DFT results

- hafnon (HfSiO4): fully quasi-harmonic phonons in HSE06 (with r²SCAN's k-mesh correction) mean linear thermal expansion at 300 K in the full quasi-harmonic approximation by HSE06 2.9 10⁻⁶/K [expt.: linear thermal expansion coefficient 3.6 10⁻⁶/K (298 to 1573 K, XRD)]